Crystal	Space group	experimental value	Theory	Remark	ΔHf [eV/atom]
OsRh2W	P4/mmm	-	r2SCAN	-	-0.15
Sm(OH)F2·H2O	Cm	-	vdW-DF-cx	-	-2.31
lithium calcium phosphate (LiCaPO4)	I-4	-	r2SCAN+rVV10	-	-2.93
AgTh2	I4/mcm	-	PBE	-	-0.07
Al3As7GaIn3	R3m	-	MACE-MPA-0 (machine-learned potential)	-	-0.33
Nb2CSi	R-3m	-	LAK	doubtful: it includes the strain energy of another functional's geometry	-0.39
lanthanum trialuminide (LaAl3)	P6_3/mmc	formation enthalpy -176 kJ/mol (powder, direct calorimetry)	PET-OMat-S (machine-learned potential)	-	0.17
GaInN3Sc	P3m1	-	PBE	doubtful: it includes the strain energy of another functional's geometry	-0.48